{"formula": "Hf3Co2Cu", "sg": "P4/mmm", "case": "Fe_Cu defect, 1 of 4 replaced", "xc": "r2SCAN", "lattice constant a [Å]": 3.176, "lattice constant c [Å]": 9.585, "mean distance from the doped site to its 8 nearest neighbours [Å]": 2.757, "change in volume per atom [%]": 2.248}
{"formula": "ScIn4N5", "sg": "I-4m2", "xc": "r2SCAN", "lattice constant a [Å]": 3.526, "lattice constant c [Å]": 24.71, "density [g/cm³]": 6.208, "mean distance to the nearest neighbour [Å]": 2.145}
{"formula": "La2O2(SO4)", "sg": "C2/c", "xc": "HSEsol", "lattice constant a [Å]": 14.282, "lattice constant b [Å]": 4.243, "lattice constant c [Å]": 8.296, "cell angle β [degrees]": 107.02, "experiment": "a = 14.362, b = 4.288, c = 8.391 Å (single crystal, single-crystal diffraction, on the paper's own axes)"}
{"formula": "TiMo3S2Se4Te2", "sg": "P3m1", "xc": "r2SCAN+D3(BJ)", "lattice constant a [Å]": 3.310, "lattice constant c [Å]": 26.61, "density [g/cm³]": 6.387, "mean distance to the nearest neighbour [Å]": 2.566}